According to LDA, the Ti-Au compound Ti$_{2}$Au$_{3}$ [C2/m, No. 12] (remark: doubtful) has a volume of 16.0 Å³ per atom.
At the r2SCAN level, La2IrAl3 [P63/mmc] shows a volume of 21.2 Å³ per atom.
At the r2SCAN level, the Ba-In-Ga-Al compound Ba$_{2}$InGa$_{4}$Al$_{3}$ [P$\bar{4}$m2, No. 115] shows a volume of 23.5 Å³ per atom.
At the r2SCAN level, Li$_{8}$GeO$_{6}$ [P6$_{3}$cm, No. 185] shows a volume of 9.2 Å³ per atom. When it is measured, the volume is 9.37 Å³/atom (diffraction).
At the HSE12s level, D019 Mn$_{3}$Ga [P6$_{3}$/mmc, No. 194] (remark: doubtful) shows a volume of 17.7 Å³ per atom.
At the r²SCAN0 level, lithium nitrate [R-3c, rhombohedral] shows a volume of 9.3 Å³ per atom.
At the r2SCAN level, K$_{2}$NaPuO$_{5}$ (potassium sodium plutonium oxide) [Immm, No. 71] shows a volume of 17.3 Å³ per atom.
According to LDA, PdS (palladium sulfide) [P6$_{3}$/mmc, No. 194] has a volume of 15.4 Å³ per atom. Experiment gives PdS (P42/m) a volume of 17.07 Å³/atom (diffraction).
At the PBEsol level, BaZrN$_{2}$ (barium zirconium nitride) [R$\bar{3}$m, No. 166] shows a volume of 15.6 Å³ per atom.
According to r²SCAN+rVV10, Si$_{2}$CO$_{6}$ [P4$_{2}$/mnm, No. 136] has a volume of 13.8 Å³ per atom.
At the r2SCAN level, Ni$_{3}$Sb$_{4}$ (nickel antimonide) [C2/m, No. 12] (at p = 7.5 GPa) shows a volume of 17.5 Å³ per atom.
According to LDA, Ga$_{3}$Al$_{2}$Sb$_{5}$ (gallium aluminum antimonide) [I$\bar{4}$m2, No. 119] has a volume of 28.0 Å³ per atom.